{"formula": "NaTlSn2As4", "sg": "I-4", "case": "at 3 GPa", "xc": "DFT (PBE)", "mean atomic volume [Å³/atom]": 29.0}
{"formula": "Ge4 Mo1 Nb1", "sg": "P4/mmm, tetragonal", "xc": "DFT (r2SCAN)", "mean atomic volume [Å³/atom]": 15.6}
{"formula": "Co1 O3 Sn1", "sg": "R3c, rhombohedral", "xc": "r2SCAN+U", "mean atomic volume [Å³/atom]": 11.3}
{"formula": "rutile MgF2", "sg": "P4_2/mnm, tetragonal", "case": "at 6 GPa", "measured": "MgF2 (P42/mnm) at ambient pressure: volume = 10.87 Å³/atom (diffraction)", "xc": "DFT (PBE)", "mean atomic volume [Å³/atom]": 10.7}
{"formula": "Ge2 Si2 Ta1 Ti1", "sg": "F222, orthorhombic", "xc": "DFT (PBEsol)", "mean atomic volume [Å³/atom]": 14.8}
{"formula": "CuAuI2", "sg": "Cmme", "xc": "r2SCAN+rVV10", "mean atomic volume [Å³/atom]": 29.0}
{"formula": "B1 Mn1 Si1", "sg": "Pmn2_1, orthorhombic", "xc": "DFT (PBE)", "mean atomic volume [Å³/atom]": 10.5}
{"formula": "La1 Mn4 Y1", "sg": "F-43m, cubic", "xc": "DFT (r2SCAN)", "mean atomic volume [Å³/atom]": 21.4}
{"formula": "B2 RbI", "measured": "RbI (Fm-3m): volume = 49.47 Å³/atom (diffraction)", "xc": "r2SCAN+rVV10", "mean atomic volume [Å³/atom]": 41.7}
{"formula": "1T-TiSe2", "sg": "P-3m1, trigonal", "measured": "volume = 21.80 Å³/atom (diffraction)", "xc": "DFT (PBEsol)", "mean atomic volume [Å³/atom]": 20.8}
{"formula": "ceria (CeO2)", "sg": "Fm-3m, cubic", "case": "+1.5% biaxial strain in the (001) plane", "measured": "unstrained CeO2 (Fm-3m): volume = 13.20 Å³/atom (diffraction)", "xc": "DFT (r2SCAN)", "mean atomic volume [Å³/atom]": 13.7}
{"formula": "Hg1 O6 Sn2 Sr1", "sg": "R32, rhombohedral", "xc": "DFT (r2SCAN)", "mean atomic volume [Å³/atom]": 12.9}
{"formula": "Na2 O3 Zr1", "sg": "C2/m, monoclinic", "xc": "r2SCAN+rVV10", "mean atomic volume [Å³/atom]": 12.3}
{"formula": "Sr2Ir2Zn", "sg": "Immm", "xc": "DFT (r2SCAN)", "mean atomic volume [Å³/atom]": 22.8}
{"formula": "Tl3Pb", "sg": "Pm-3m", "xc": "DFT (r2SCAN)", "mean atomic volume [Å³/atom]": 30.1}
{"formula": "Li", "sg": "Im-3m", "measured": "volume = 21.61 Å³/atom (293 K, diffraction)", "xc": "AM05", "mean atomic volume [Å³/atom]": 20.5}
{"formula": "Ni4 Sb4 V3", "sg": "P-43m, cubic", "xc": "r2SCAN+rVV10", "mean atomic volume [Å³/atom]": 17.8}
{"formula": "P5 Re1 W4", "sg": "P-6m2, hexagonal", "xc": "DFT (r2SCAN)", "mean atomic volume [Å³/atom]": 14.4}
{"formula": "GaAl2PN2", "sg": "P3m1", "xc": "PET-OMAD-S (machine-learned potential)", "mean atomic volume [Å³/atom]": 13.6}
{"formula": "wurtzite BAs", "sg": "P6_3mc, hexagonal", "measured": "BAs (F-43m): volume = 13.63 Å³/atom (diffraction)", "xc": "GFN1-xTB (tight binding)", "mean atomic volume [Å³/atom]": 13.1}
{"formula": "Li4Cu2S3", "sg": "Fmmm", "xc": "r2SCAN+rVV10", "mean atomic volume [Å³/atom]": 16.0}
{"formula": "alpha-GeTe", "sg": "R3m", "case": "-3% uniaxial strain along [1-100]", "measured": "unstrained GeTe (Fm-3m): volume = 27.27 Å³/atom (diffraction)", "xc": "DFT (PBEsol)", "mean atomic volume [Å³/atom]": 25.9}
{"formula": "O4 Ta1 Y1", "sg": "Cmc2_1, orthorhombic", "measured": "O4 Ta1 Y1 (P2/c): volume = 12.22 Å³/atom (diffraction)", "xc": "DFT (r2SCAN)", "mean atomic volume [Å³/atom]": 13.1}
{"formula": "Mg5Cd", "sg": "P-62m", "xc": "RPBE", "mean atomic volume [Å³/atom]": 22.8}
{"formula": "Rb1 Se2 Sm1", "sg": "R-3m, rhombohedral", "measured": "volume = 31.26 Å³/atom (153 K, diffraction)", "xc": "DFT (PBE)", "mean atomic volume [Å³/atom]": 32.4}
{"formula": "Ba6 Bi1 Pb2", "sg": "I4mm, tetragonal", "xc": "DFT (PBEsol)", "mean atomic volume [Å³/atom]": 45.1}
{"formula": "Mg1 O5 Sn2", "sg": "Cmcm, orthorhombic", "xc": "DFT (PBEsol)", "mean atomic volume [Å³/atom]": 13.0}
{"formula": "BaB2OF6", "sg": "C2", "xc": "DFT (PBE)", "mean atomic volume [Å³/atom]": 15.6}
{"formula": "Cu1 F1 Sb1 Sr1", "sg": "P4/nmm, tetragonal", "xc": "r2SCAN+rVV10", "mean atomic volume [Å³/atom]": 20.3}
{"formula": "TiRhAl2", "sg": "P-6m2", "xc": "DFT (PBEsol)", "mean atomic volume [Å³/atom]": 15.1}
{"formula": "alpha-GaN", "case": "-3% uniaxial strain along [0001]", "measured": "unstrained GaN (P63mc): volume = 11.52 Å³/atom (diffraction)", "xc": "Stillinger-Weber (force field)", "mean atomic volume [Å³/atom]": 11.3}
{"formula": "Mg1 Ni1 Si1", "sg": "Pnma, orthorhombic", "xc": "DFT (r2SCAN)", "mean atomic volume [Å³/atom]": 13.8}